First-principles data

A random alloy of In0.5Sc0.5TaO4 [P2/c, monoclinic] was studied in DFT (r2SCAN), where its volume equals 11.9 A^3/atom.

Within DFT (r2SCAN), tetragonal Cu4IBr2Cl [I-42m, tetragonal] is found to have an electron effective mass m* of 0.22 m_0.

Within r2SCAN+rVV10, the 119Sn Mössbauer spectrum of CdSn3I6Br2 [C2/m] is found to have a site-averaged isomer shift δIS (CaSnO3 or SnO2 reference) of 4.06 mm/s.

hexagonal GaPd2La2As [P-6m2, hexagonal] was studied in DFT-PBEsol, where its softest optical mode frequency at q = 0 (negative if unstable) equals -29.65 1/cm.

Within hybrid DFT (HSE06), rhombohedral NiSrSb2O6 [R3, rhombohedral] is found to have an electron effective mass m* of 1.09 m_0.

Within DFT (r2SCAN), orthorhombic Cu2GeSe3 [Imm2] is found to have an enthalpy of formation of -0.29 eV atom⁻¹. As measured, it has a formation enthalpy of -173.9 kJ/mol (298 K, EMF).

Within DFT (r2SCAN), Cu2MgSiSe3S [Cm] (at 600 K) is found to have a wavenumber below which modes carry 50% of the heat in a polycrystal with 100 nm grains of 40 1/cm and a wavenumber below which modes carry 90% of the heat in a polycrystal with 100 nm grains of 100 1/cm.

orthorhombic Sn2Si3 [Imm2, orthorhombic] (at 6 GPa) was studied in DFT-PBEsol, where its DOS near EF (about ±0.2 eV) equals 0.085 states/eV per atom.

Within DFT (r2SCAN), a neutral Se vacancy (V(Se)) in rhombohedral copper chromium diselenide [R3m, rhombohedral] (site 3a at 0 0 0.4, Se-rich) is found to have an unrelaxed E_form of 3.37 eV and a ΔM_tot of 0.0 μ_B.

Within r2SCAN+rVV10, a-S0.57Se0.37Ge0.06 (remark: a learned potential made the glass; this method failed its lab check; its conductivities tend to be low) is found to have a κAF at room temperature of 0.128 W/m-K and a Dth at room temperature of 0.0989 mm²/s.

monoclinic UCeTl2S4 [P2/m, monoclinic] was studied in r2SCAN+rVV10, where its average atomic basin volume of thallium from Bader analysis equals 30.8 Å^3, its average atomic basin volume of cerium from Bader analysis equals 20.5 Å^3, its average atomic basin volume of uranium from Bader analysis equals 21.3 Å^3 and its average atomic basin volume of sulfur from Bader analysis equals 29.4 Å^3.

triclinic GaZn3AgS5 [P1, triclinic] was studied in DFT (r2SCAN) (remark: signs depend on the cell's orientation), where its piezo coefficient d21 equals 0.1 pC/N, its piezo coefficient d22 equals 0.0 pC/N, its piezo coefficient d23 equals 0.0 pC/N, its piezo coefficient d24 equals -0.2 pC/N, its piezo coefficient d25 equals -0.1 pC/N and its piezo coefficient d26 equals 4.5 pC/N.

tetragonal ZnCa12Sr3 [P4/mmm, tetragonal] was studied in DFT (r2SCAN), where its reflectance at a wavelength of 450 nm equals 58 %, its reflectance at a wavelength of 550 nm equals 75 %, its reflectance at a wavelength of 633 nm equals 77 % and its reflectance at a wavelength of 650 nm equals 77 %.

tetragonal Pt6Rh2Ta [P42/mnm, tetragonal] was studied in DFT (r2SCAN), where its Im ε_inter at ħω = 0.5 eV equals 112, its Im ε_inter at ħω = 0.75 eV equals 73, its Im ε_inter at ħω = 1 eV equals 56, its Im ε_inter at ħω = 1.25 eV equals 41, its Im ε_inter at ħω = 1.5 eV equals 36 and its Im ε_inter at ħω = 2 eV equals 26.

wurtzite-stannite CZGeS (bands: hse06, direction: fastest, kelvin: 300, field: 100, length: 50, height: 0.72) was studied in ensemble Monte Carlo (on r2SCAN's valleys corrected by HSE06, with an input set by hand) (remark: with an input chosen by hand), where its electron peak velocity v_peak equals 1.52 10⁷ cm/s, its field E at which electron vd reaches 90% of v_max equals 31 kV/cm, its field strength at which the electron drift velocity vd peaks equals 45 kV/cm, its relative decrease in electron velocity between the peak-velocity field and twice that field equals 21 %, its v_drift (electrons, F = 100 kV/cm) equals 1.14 10⁷ cm/s and its average carrier energy for electrons under a 100 kV/cm applied field equals 0.518 eV.

Electrons in trigonal CaAs2O6 [P-31m, trigonal] was studied in HSE06+SOC, where its maximum power factor divided by relaxation time at room temperature equals 2.8 ×10¹⁰ W/(m K² s), its maximum power factor divided by relaxation time at 600 K equals 7.8 ×10¹⁰ W/(m K² s) and its maximum power factor divided by relaxation time at 900 K equals 14 ×10¹⁰ W/(m K² s).

monoclinic SrBOF3 [P21/c, monoclinic] (at 600 K) was studied in DFT (r2SCAN), where its median free path of the heat carriers equals 1.1 nm, its median group speed of heat-conducting phonon modes equals 2.2 km s⁻¹ and its median relaxation time τ of the heat carriers equals 0.58 ps.

Within r2SCAN+rVV10, tetragonal CuFr2BrCl6 [I4/mmm, tetragonal] is found to have an average QTAIM charge of Fr of 0.90 e, an average QTAIM charge of Cu of 0.99 e, an average QTAIM charge of Br of 0.26 e and an average QTAIM charge of Cl of -0.51 e.

tetragonal NbAcO4 [I41/a, tetragonal] was studied in DFT (r2SCAN), where its distance to the convex hull equals 0.0 meV/atom, its cohesive energy equals 6.98 eV atom⁻¹, its D_calc equals 6.94 g/cm³ and its spin-orbit-corrected formation energy per atom equals -3.421 eV atom⁻¹.

Within r2SCAN with HSE06 band edges, a Ta interstitial (Ta(i)) in triclinic Ta3Bi7O18 [P1, triclinic] (remark: further charges may be stable) is found to have a transition level ε(5+/3+) measured from the VBM of 2.86 eV and a transition level ε(5+/3+) measured down from the CBM of 0.81 eV.

monoclinic Mn5(SO3)2(SO4)(OH)4·2H2O [P21/m, monoclinic] was studied in r2SCAN+U, where its magnetization equals 0.17 T.

Within hybrid DFT (HSE06), LiV2F10·2H2O [P1] is found to have a theoretical energy band gap of 1.97 eV.

omeiite (OsAs2) [Pnnm] was studied in r2SCAN+rVV10, where its magnetic moment per atom equals 0.00 μB per atom.

CsV2I6 [P-31m] was studied in DFT (r2SCAN) (remark: the magnetic order is undecided), where its maximum local magnetic moment equals 2.36 μ_B, its magnetization equals 0.14 T, its magnitude of the spin polarization at the Fermi level equals 100 % and its magnetic energy difference ΔE = E_other − EFM (lowest-energy other order) equals 0.0 meV per magnetic atom.

Within DFT (r2SCAN), orthorhombic Ag6MgY5 [Immm, orthorhombic] is found to have a D(EF) of 0.65 per eV per atom.

Within DFT (r2SCAN), Y2Ni5Zn5 [Pmmm] is found to have an Im ε_inter at ħω = 0.5 eV of 81, an Im ε_inter at ħω = 0.75 eV of 45, an Im ε_inter at ħω = 1 eV of 29, an Im ε_inter at ħω = 1.25 eV of 20, an Im ε_inter at ħω = 1.5 eV of 19 and an Im ε_inter at ħω = 2 eV of 16.

Ca2TiO4 [I4/mmm] was studied in DFT (r2SCAN), where its energy separation ΔE to the next valence band equals 0.27 eV.

tetragonal TaGeAs [P4/nmm, tetragonal] was studied in DFT (r2SCAN), where its unscreened plasma frequency equals 2.64 eV, its vF,rms equals 4.11 ×10⁵ m/s, its ρλ equals 31.8 ×10⁻¹⁶ Ω m², its lowest free-carrier plasma energy equals 2.14 eV, its largest principal plasma frequency equals 2.85 eV and its resistivity scaling figure of merit ρλ for the best axis equals 26.8 ×10⁻¹⁶ Ω m².

triclinic C30H12O4 [P-1, triclinic] (at 2 GPa) was studied in HLE17, where its theoretical energy band gap equals 1.52 eV. When C30H12O4 (P-1) is measured, the optical gap is 2.2 eV (film, UV-vis absorption onset).

Within DFT (r2SCAN), tetragonal Sn4MnMg [I4/mcm, tetragonal] is found to have an unscreened plasma frequency of 4.08 eV, a vF,rms of 5.69 ×10⁵ m/s, a ρλ of 17.7 ×10⁻¹⁶ Ω m², a lowest free-carrier plasma energy of 3.94 eV, a largest principal plasma frequency of 4.34 eV and a resistivity scaling figure of merit ρλ for the best axis of 16.6 ×10⁻¹⁶ Ω m².

Within DFT (r2SCAN), monoclinic Zr4CoS8 [C2/m, monoclinic] is found to have a Co local moment of 1.86 μ_B.

rhombohedral Rh2ZrHfAs2 [R3m, rhombohedral] was studied in DFT (LDA), where its volume equals 17.9 A^3/atom.